Simulation summary

yttrium iron silicide (YFe2Si2) (I4/mmm) | r²SCAN | volume per atom: 14.8 Å^3/atom
PdAu2Zn2 intermetallic (R-3m), external pressure of 6 GPa | HSE06 | volume per atom: 15.0 Å^3/atom
promethium tantalum carbide (PmTa25C26) (R-3) | r²SCAN | volume per atom: 11.3 Å^3/atom
Cu4 S1 Te3 (P4mm) | r2SCAN+rVV10 | volume per atom: 21.0 Å^3/atom
Ba4Mg2B3C9O15N9 (R3) | HSE06 | volume per atom: 11.6 Å^3/atom
CsSc3Pt2Sn intermetallic (I4/mmm) | r²SCAN | volume per atom: 26.3 Å^3/atom
LaAuZnAl2 intermetallic (I-4m2) | r²SCAN | volume per atom: 20.6 Å^3/atom
rubidium potassium lanthanum sulfide (RbKLa2S4) (Pnma) | r2SCAN+rVV10 | volume per atom: 29.6 Å^3/atom
Na4CdH6 (Cc) | r²SCAN | volume per atom: 16.2 Å^3/atom
lithium strontium aluminum nitride (Li4SrAl2N4) (P21/c) | r²SCAN | volume per atom: 10.6 Å^3/atom
sodium gallium telluride (Na2Ga2Te3) (C2/m) | r2SCAN+rVV10 | volume per atom: 29.3 Å^3/atom
O2 Te1 (P42/mbc) | HSE06+D3(BJ) | volume per atom: 15.7 Å^3/atom; vs lab value: O2 Te1 (P41212): volume = 14.66 Å³/atom (diffraction)
Y5Th2Ir6 (I4/mmm) | r²SCAN | volume per atom: 21.9 Å^3/atom
O6 Si3 Sn1 (R3), R3 site ordering, fraction of unlike pairs = 50% | rev-vdW-DF2 | volume per atom: 12.7 Å^3/atom
Cd2HgZnTe4 (Pm) | HSE06 | volume per atom: 33.7 Å^3/atom
MnIr7 intermetallic (Fm-3m) | r2SCAN+rVV10 (remark: not the ground state) | volume per atom: 14.0 Å^3/atom
BaMg2LaCu intermetallic (P4/mmm) | GGA-PBEsol | volume per atom: 29.6 Å^3/atom
O4 P1 V1 (P63mc) | r2SCAN+U | volume per atom: 20.1 Å^3/atom; vs lab value: O4 P1 V1 (Cmcm): volume = 10.65 Å³/atom (diffraction)
La2PtCuSn4 intermetallic (Amm2) | r²SCAN | volume per atom: 24.9 Å^3/atom
Pt2GaSe5F (P21/m) | r2SCAN+rVV10 | volume per atom: 21.3 Å^3/atom
barium strontium titanium oxide (Ba3Sr2Ti5O15) (C2/m) | GGA-PBEsol | volume per atom: 12.2 Å^3/atom
Mn2 Na4 Rh1 S10 Sc3 (P3m1) | r²SCAN | volume per atom: 19.7 Å^3/atom
Sb2O3 (P63mc), at 8 GPa | PET-OMat-S (machine-learned potential) | volume per atom: 13.2 Å^3/atom; vs lab value: Sb2O3 (Fd-3m) at ambient pressure: volume = 17.17 Å³/atom (diffraction)
C28H46Pb (P-1) | r2SCAN+rVV10 | volume per atom: 8.4 Å^3/atom
C9H10ClCuNO3P (P-1) | r2SCAN+rVV10 | volume per atom: 10.7 Å^3/atom
Br8 H2 Mo1 Tl1 (P-1) | r2SCAN+U+rVV10 | volume per atom: 28.1 Å^3/atom
B2 Ba2 Ca1 S5 Se1 (Cm) | HSE06 | volume per atom: 24.8 Å^3/atom
C1 Ge7 (Amm2) | PET-OMat-S (machine-learned potential) | volume per atom: 20.7 Å^3/atom
gallium scandium aluminum nitride (GaScAl2N4) (I-4m2) | PET-OMAD-S (machine-learned potential) | volume per atom: 9.4 Å^3/atom
La5Ir2 intermetallic (C2/c) | r²SCAN | volume per atom: 30.6 Å^3/atom
Al1 As2 Ga2 Sb1 (P3m1) | SCAN | volume per atom: 24.9 Å^3/atom
nickel aluminum germanide (NiAlGe) (F-43m), external pressure of 12 GPa | GGA-PBEsol | volume per atom: 13.5 Å^3/atom